Computed values

Crystal; Symmetry; Theory; E_g (r2SCAN+SOC) [eV]; experimental value
Cu2GeSe3; Cc, No. 9; r²SCAN + spin-orbit coupling; 0.00; band gap 0.81 eV (300 K, optical absorption edge)
NaInCr2O8·2H2O; C2/m, No. 12; r²SCAN + spin-orbit coupling; 2.95; -
Sr2GaGeN; P21/m, No. 11; r²SCAN + spin-orbit coupling; 0.22; -
RbAl(SO4)2; P-3m1, No. 164; r²SCAN + spin-orbit coupling; 6.48; -
LaAcNb2O8; I-4, No. 82; r²SCAN + spin-orbit coupling; 4.68; -
C7H7ClN4; P21/c; r²SCAN + spin-orbit coupling; 4.21; -
Sr5Sn2Te2; Cmce, No. 64; r²SCAN + spin-orbit coupling; 1.05; -
Rb5Br2Cl3; C2/m, No. 12; r²SCAN + spin-orbit coupling; 4.99; -